Simulation summary

When BaMnO3 (P63/mmc) is measured, the ordered moment is 1.31 μB (for Mn, 1.7 K, neutron powder diffraction). When 2H-barium manganite [P6$_3$/mmc] is calculated with r²SCAN+U, the highest magnetic moment on any atom is 2.54 Bohr magnetons, the saturation magnetisation μ_0M_s is 0.00 T and the lowest energy among non-FM spin configurations, referenced to FM is -106.4 meV per magnetic atom.
We ran DFT-PBEsol on MoTiN$_2$ [P$\bar{6}$m2] (constrained to the HfTiN$_2$ lattice) and found that its N(E) within ~0.2 eV of E$_F$ is 0.688 states/eV per atom, its mean Fermi velocity ⟨v$_F$⟩ is 3.175 10⁵ m/s, its isotropically averaged Drude plasma energy is 4.496 eV, its intraband plasma energy for polarisation parallel to the basal plane is 4.554 eV, its c-axis Drude plasma frequency is 4.380 eV and its (ρλ)_avg over directions is 8.449 10⁻¹⁶ Ω m².
When TlBa$_2$BiS$_4$ [Cmmm] is calculated with r²SCAN+rVV10, the conduction-band density of states effective mass is 0.33 m0, the m*$_e$ along the lightest axis is 0.15 m0, the m*$_e$ along the heaviest axis is 1.23 m0, the energy separation to the next conduction band at the CBM is 0.73 eV, the density of states effective mass of holes m$_{dh}$ is 0.30 m0 and the effective hole mass m$_h$* along the direction of smallest mass is 0.25 m0.
When SrPt$_2$Cd$_2$ [I4/mmm] is calculated with DFT-r2SCAN, the magnetization M is 0.0 Bohr magnetons per atom.
When VMoS$_3$ [P2$_1$/m] is calculated with DFT-r2SCAN, the E$_{form}$ is -1.0 eV per atom.
When 1.4 µm of Ga2AsP, doped to 1e15 cm⁻³ is calculated with golden-rule ionisation rates on PBE orbitals with energies matched to HSE06, the impact-ionization threshold energy of electrons E$_{th}$,e is 3.38 eV.
We ran DFT-HSE06 on ZnBe$_3$Se$_4$ [P$\bar{4}$3m] and found that its calculated smallest valence-to-conduction band separation at the same k-point is 3.56 eV.
When RbSrAlF$_6$ [F$\bar{4}$3m] is calculated with DFT-HSE06, the magnetization M is 0.0 Bohr magnetons per atom.
We ran DFT-PBEsol on the CaZnF$_4$(0 1 0) surface [Cmmm] (thickness t = 3.5 Å) and found that its surface energy γ is 0.7 J/m^2.
When FeF$_4$ (iron tetrafluoride) [P$\bar{4}$2$_1$m] is calculated with r²SCAN+U, the crystallographic density D$_x$ is 3.54 g/cm^3 and the decomposition energy (negative if stable) is 37 meV/atom.
We ran PET-MAD-S 1.6 (machine-learned potential) on Ga$_2$AlNAs$_2$ [I$\bar{4}$m2] and found that its volume is 18 Å³ per atom.
We ran HSE06+D3 on CsAuO [I4/mmm] and found that its E$_{form}$ is -0.8 eV per atom.
In experiments on Sr2GeSe4 (Ama2), the band gap is 2.0 eV (optical). When Sr$_2$GeSe$_4$ [P2$_1$] is calculated with DFT-HSE06, the calculated band gap E$_g$ is 2.6 eV.
When Pt$_4$Ag$_5$ [I4/mmm] is calculated with DFT-r2SCAN, the magnetization M is 0.0 Bohr magnetons per atom.
When alpha-titanium nitride bromide is calculated with DFT-r2SCAN, the r2SCAN electronic dielectric constant is 8.00.
When IrAlSi [P21/m] is calculated with DFT-r2SCAN, the crystallographic density D$_x$ is 8.12 g/cm^3, the cohesive energy E$_c$ is 5.73 eV per atom and the DOS(E$_F$) is 0.05 per eV per atom.